{"formula": "Nb12Sb7Te21", "sg": "R3m", "case": "pH: 7", "xc": "a Pourbaix diagram (r²SCAN+rVV10, with tabulated energies of ions and oxides)", "ΔG_pbx (pH 7, 0 V) [eV atom⁻¹]": 0.58, "proportion of atoms other than O and H forming aqueous or gaseous species at 0 V and pH 7 [%]": 0.00}